DFT results

compound, symmetry, system, functional, remark, result, measured
ZrPt2Se5Te, Cm, "2D sheet, layer count 1", HSE06+BSE, -, lowest direct exciton binding energy 0.469 eV; E_opt (first bright exciton) 0.940 eV, -
Rb2SnCl6 (rubidium hexachlorostannate), P-3m1, -, G0W0+BSE, -, lowest direct exciton binding energy 1.516 eV; E_opt (first bright exciton) 4.650 eV; refractive index n at 589 nm with electron-hole interaction 1.700, "Rb2SnCl6 (Fm-3m): refractive index = 1.665 (powder, at 589 nm, grain immersion in white light)"
LaCuO2, P6_3/mmc, -, HSE06+BSE, doubtful, lowest direct exciton binding energy 0.798 eV; E_opt (first bright exciton) 3.391 eV; absorption edge at α = 10 μm⁻¹ 3.248 eV; reflectance R at λ = 589 nm 15.43 %; n at 589 nm 2.294, -
SeO2 (selenium(IV) oxide), Pmc2_1, (010) plane strained biaxially by -2%, HSE06+BSE, -, lowest direct exciton binding energy 1.239 eV; E_opt (first bright exciton) 4.287 eV; absorption edge at α = 10 μm⁻¹ 4.114 eV; reflectance R at λ = 589 nm 13.39 %; n at 589 nm 2.154, unstrained SeO2 (P42/mbc): refractive index = 1.76 (at 589 nm)